First-principles data

Within r²SCAN, YSiS₃ (P2₁/c) is found to have a frequency of the strongest IR mode of 530 1/cm, an intensity of the strongest IR band of 335 km/mol, a ΣI_IR of 2264 km/mol and a wavenumber of the highest-lying longitudinal polar phonon of 583 1/cm.
A disordered solid solution of HfₓZr₁₋ₓS₂ (x = 0.371) (P3̄m1) was studied in r2SCAN+rVV10, where its enthalpy of formation equals -1.8 eV per atom.
Within r²SCAN, Sc5Mo2C7 (Cmmm) is found to have a bare plasma frequency ωpl of 2.42 eV, a root-mean-square Fermi velocity of 3.91 ×10⁵ m/s, a product of resistivity and mean free path of 35.5 ×10⁻¹⁶ Ω m², an ωp,min of 1.30 eV, a Drude plasma energy (maximum over directions) of 2.90 eV and a figure of merit ρλ along the optimal transport axis of 26.5 ×10⁻¹⁶ Ω m².
a-Ga-Ge-O (cation ratio Ga:Ge = 79:21) was studied in r²SCAN (remark: a learned potential made the glass), where its dielectric constant κ (static) equals 11.092.
Within r²SCAN, WPt14Cu (P4/mmm) is found to have a lightness (L*) of 89, an a* of 0.00, a CIE b* of 3 and a C*ab of 3.
CaLaPd₂As₂ (P3̄m1) (+1.2% [112̄0] uniaxial strain) was studied in PET-OMat-S (machine-learned potential), where its softest optical mode frequency at q = 0 (negative if unstable) equals 62.99 1/cm.
alpha-copper(II) iodate was studied in r2SCAN+U, where its largest atomic magnetic moment equals 0.74 μB, its μ_0M_s equals 0.00 T and its energetic preference for ferromagnetism over the lowest-lying alternative ordering equals -1 meV per magnetic atom.
Within GGA-PBEsol, NaYOsH₆ (F4̄3m) is found to have a softest optical mode frequency at q = 0 (negative if unstable) of 159.1 1/cm, a mean high-frequency relative permittivity of 5.412, a n_avg (long-wavelength limit, mean over directions) of 2.326 and a birefringence Δn (ne − no) of 0.000.
thorium oxysulfide (P4/nmm) (for T = 600 K) was studied in r²SCAN, where its third-order anharmonic force in classically sampled thermal configurations as a percent of the harmonic force equals 17, its percentage contribution of four-phonon processes to the scattering of heat-carrying phonons equals 8 and its percentage contribution of tunneling to thermal conductivity equals 4.
hexagonal lanthanum oxysulfide was studied in GGA-PBE, where its enthalpy of formation equals -3.2 eV per atom. As measured, La2O2S (P-3m1) has a formation enthalpy of -1724 kJ/mol (powder, average of compiled experimental values).
Within r²SCAN, Na2PdCl4 (P4/ncc) (at 300 K) is found to have a Λ_median of heat-carrying phonons of 15 nm, a median group velocity vg of the heat carriers of 1.6 km s⁻¹ and a median relaxation time of heat-carrying phonons of 8.1 ps.
full-Heusler Co₂FeIn was studied in r²SCAN, where its softest optical mode frequency at q = 0 (negative if unstable) equals 184.9 1/cm.
Ba5PN5 (C2/m) was studied in r²SCAN, where its bare plasma frequency ωpl equals 0.69 eV, its root-mean-square Fermi velocity equals 1.62 ×10⁵ m/s, its product of resistivity and mean free path equals 183 ×10⁻¹⁶ Ω m², its ωp,min equals 0.33 eV, its Drude plasma energy (maximum over directions) equals 1.06 eV and its figure of merit ρλ along the optimal transport axis equals 83.2 ×10⁻¹⁶ Ω m².
Within MS-PBEl, Ba4AgAu3Sb4 (C2) is found to have an electronic density of states near the Fermi level (within about 0.4 eV) of 0.216 states/eV per atom.
NiIrSn₂ (P3̄m1) was studied in r²SCAN, where its absorption cross section per unit volume of a small sphere in water from 400 to 700 nm equals 18 μm²/μm³ and its absorption cross section per unit volume of a small sphere in water from 700 to 1350 nm equals 6.8 μm²/μm³.
Ti2Ni5Pt (Pbam) was studied in r²SCAN, where its ρ × λ (worst axis) equals 49.3 ×10⁻¹⁶ Ω m².
Within r²SCAN, Y₄TeS₃ (P6₃/mmc) is found to have an Y 4d electron count per atom (filled states) of 2.2, a Te 5s electron count per atom (filled states) of 1.6, a DOS-weighted average of E − EF over occupied Te 5s states of -12.45 eV, a Te 5p electron count per atom (filled states) of 4.5, a DOS-weighted average of E − EF over occupied Te 5p states of -4.06 eV and a S 3p electron count per atom (filled states) of 4.6.
Within r²SCAN, ScMn₃Co₄Sb₄ (P4̄3m) is found to have a net magnetic moment μ of 0.7 Bohr magnetons per atom.
ZrS₂I₂ (P1̄) was studied in r2SCAN+rVV10, where its ratio of bulk to shear moduli (K/G) equals 1.79, its longitudinal elastic wave velocity (vl) equals 2.70 km s⁻¹, its transverse wave speed cT equals 1.53 km s⁻¹, its mean sound velocity vm equals 1.70 km s⁻¹, its TD equals 161 K and its κ_min equals 0.33 W/m·K.
Within r²SCAN, KV₅S₈ (Cm) is found to have a √⟨u_a²⟩ of S at 298 K of 0.081 angstrom, an rms displacement u_rms of S along [010] at T = 298 K of 0.078 angstrom and a root-mean-square displacement of sulfur along the c axis at 298 K of 0.084 angstrom.
Within r2SCAN+rVV10, RbAuTe2 (P4/mbm) is found to have an E_above_hull of 0.0 meV/atom, an energy of cohesion of 3.01 eV per atom, a calculated density of 6.43 g/cc and a formation energy per atom including spin-orbit coupling of -0.596 eV per atom.
Within PBEsol on HSE06 bands, n-type conduction in CdI2-type zirconium diselenide (remark: The power factor isn't converged with the carriers' mesh of wavevectors) is found to have an energy of the highest-frequency phonon mode of 31 meV.
SrZrPt2 (P4/mmm) was studied in PET-OMat-S (machine-learned potential), where its softest optical mode frequency at q = 0 (negative if unstable) equals 68.86 1/cm.
Within r²SCAN, KAc₂RuO₅ (P4/mbm) is found to have an absolute value of the spin moment μS at the Ru site (SOC included) of 1.62 μB.